Computed values

- PtTa8 [I4/mmm]: r2SCAN meta-GGA (remark: metallic, and in good metals electrons carry most of the heat) ratio of bulk to shear moduli (K/G) 2.66, speed of sound (longitudinal) 4.37 km s⁻¹, shear wave velocity 2.19 km s⁻¹, Debye sound velocity vD 2.45 km s⁻¹, Debye temp. 281 K, minimum lattice contribution to the thermal conductivity 0.72 W/(m K)
- non-crystalline W44Si56 (at.%): r2SCAN meta-GGA (remark: a learned potential made the glass) specific mass 10.8 g/cm3
- InAu5 [C2/m]: r2SCAN meta-GGA interband imaginary permittivity ε″ at 0.5 eV 63, interband imaginary permittivity ε″ at 0.75 eV 33, interband imaginary permittivity ε″ at 1 eV 15, interband imaginary permittivity ε″ at 1.25 eV 6.9, interband imaginary permittivity ε″ at 1.5 eV 5.0, interband imaginary permittivity ε″ at 2 eV 7.8
- Ga2Al3BAs6 [Cm], +2.4% biaxial strain in the (010) plane, other dimensions held: HSE06 hybrid DFT calculated energy gap 1.19 eV
- monoclinic BiBaO3 [C2/m], Ba 3d5/2 photoelectron line: HSE06 hybrid DFT binding energy EB (E_VBM = 0) 775.00 eV
- Zr3CoS6 [R-3]: r2SCAN meta-GGA Vzz at the Co nucleus 1.70 ×10²¹ V/m², Co-site field-gradient asymmetry parameter 0.00, magnitude of CQ(Co) 17.3 MHz, max. NQR freq. (Co) 3.70 MHz, Vzz at the S nucleus 3.01 ×10²¹ V/m², S-site field-gradient asymmetry parameter 0.49
- In2CeTlCl6 [R3]: r2SCAN+U avg. Bader charge (Tl) 0.77 e, avg. Bader charge (Ce) 2.09 e, avg. Bader charge (In) 0.81 e, avg. Bader charge (Cl) -0.75 e
- AlInCu2S4(101) surface [I-4], top layer Cu, then S, from the bulk band edges: HSE06 hybrid DFT surface electron affinity (EA) 4.02 eV
- Zn3AuNi2 [P4/mmm]: DFT (PBEsol) heat of formation -0.24 eV atom⁻¹
- CuV2 [P2_1/m]: r2SCAN meta-GGA DOS near EF (about ±0.2 eV) 1.008 states/eV per atom
- MnHf(SO4)3 [R3c]: r2SCAN+U and HSE06 largest longitudinal piezoelectric stress constant 0.12 C m⁻², effective d33 along the optimum direction 2.0 pC/N, highest shear-mode piezoelectric charge coefficient 4.0 pC/N, magnitude of the hydrostatic piezoelectric strain constant 1.0 pC/N, maximum longitudinal g coefficient 32.6 mV m/N, maximum k_t² 0.3 %
- C10H16N2Se2 [P-1], at 1 GPa: r2SCAN+D3(BJ) harmonic mean of the directional hole effective masses 2.106 m_0
- HfO2 [P42/nmc]: r2SCAN meta-GGA atomic volume 11.1 A^3/atom [measured: HfO2 (P21/c): volume = 11.53 Å³/atom (diffraction)]
- EuTiO3Cl, (100) film, about 9 Å thick, with S for the outermost O: HSE12 VBM depth below vacuum 7.78 eV
- InAl3B4As8 [Cm], S substituting for As (site 6 of 8), 1 in 24: HISS DOS near EF (about ±0.4 eV) 0.070 states/eV per atom
- ZnZr4C2Sb [P-6m2], antimony-121 Mössbauer spectra: r2SCAN meta-GGA Sb Mössbauer shift δ (w.r.t. InSb) -0.01 mm/s, Sb Mössbauer quadrupole coupling constant e²qQ 11.62 mm/s, Vzz at the Sb nucleus -26.5 ×10²¹ V/m², Sb-site field-gradient asymmetry parameter 0.00
- Sn2AgCaTe4 [P2/m]: r2SCAN+rVV10 interband imaginary permittivity ε″ at 0.5 eV 15, interband imaginary permittivity ε″ at 0.75 eV 14, interband imaginary permittivity ε″ at 1 eV 8.6, interband imaginary permittivity ε″ at 1.25 eV 6.9, interband imaginary permittivity ε″ at 1.5 eV 6.4, interband imaginary permittivity ε″ at 2 eV 10
- wurtz-stannite ZnCu2SiS4: DD-r2SCANH with spin-orbit coupling energy by which the lowest direct gap exceeds the band gap with the DD-r2SCANH functional 0.00 eV
- Sn3Mg6La2 [P-62m]: r2SCAN meta-GGA atomic volume 26.5 A^3/atom
- InSbSe3 [P3m1], 2D sheet, 2 layers: N12-SX (remark: doubtful) VBM depth below vacuum 4.95 eV
- Ba2MnGaTe5 [Cmc21]: r2SCAN+rVV10 Mn-site μ_spin magnitude (incl. SOC) 4.19 μB, net spin moment with SOC 4.07 μB per formula unit
- Co5Fe2Si [P4/mmm]: r2SCAN meta-GGA heat of formation -0.23 eV atom⁻¹
- yavapaiite-type HfBaP2O8, -1.5% uniaxial strain along [001]: r2SCAN meta-GGA lowest zone-center optical phonon frequency (negative if imaginary) 48.37 cm⁻¹, ⟨ε∞⟩ 2.841, mean long-wavelength refractive index 1.685
- Y2NS [R3m]: r2SCAN meta-GGA interband imaginary permittivity ε″ at 3 eV 3.0, interband imaginary permittivity ε″ at 5 eV 7.8
- amorphous Ge32As12Se28Te28: r2SCAN+rVV10 (remark: a learned potential made the glass) harmonic specific heat at 500 K 0.272 J/g·K, harmonic specific heat at 600 K 0.274 J/g·K
- Be2MgTe3 [Cc]: r2SCAN+rVV10 and r2SCAN electron Fröhlich coupling constant 0.401, electron polaron binding energy 19 meV, electron polaron effective mass 0.39 m_0, dimensionless Fröhlich hole–phonon coupling constant 0.506, hole-polaron binding energy Eb 24 meV, mean longitudinal optical phonon energy 47 meV
- Ta2UOS6Cl6 [P-1]: r2SCAN+rVV10 U-site μ_spin magnitude (incl. SOC) 1.61 μB, net spin moment with SOC 1.90 μB per formula unit
- Ga2NiMg8 [C2/m]: r2SCAN meta-GGA bare intraband plasma frequency ħω_p 5.02 eV, smallest principal Drude plasma energy ħω_p 4.57 eV, lowest plasmon energy 12.28 eV, −Re(ε)/Im(ε) at a wavelength of 633 nm 0.52, percentage of solar radiation absorbed by an opaque slab 28 %, luminous transmittance of a 10 nm thick film 13 %
- CuTi2Si2(31-1) surface [C2/m]: r2SCAN meta-GGA work function φ 4.40 eV
- Pt3CoO6 [Cmmm]: r2SCAN+U heat of formation -0.87 eV atom⁻¹
- ZnBa2TeO6 [Fm-3m], CB electrons: r2SCAN with spin–orbit coupling (S²σ/τ)_max at T = 300 K 2.0 ×10¹⁰ W/(m K² s), (S²σ/τ)_max at T = 600 K 5.6 ×10¹⁰ W/(m K² s), (S²σ/τ)_max at T = 900 K 10 ×10¹⁰ W/(m K² s)
- WC-type MoP, +3.6% shear strain between [11-20] and [0001]: optB88-vdW calculated energy gap 0.00 eV [measured: unstrained MoP (P-6m2): band gap = 0 eV (a metal, no gap)]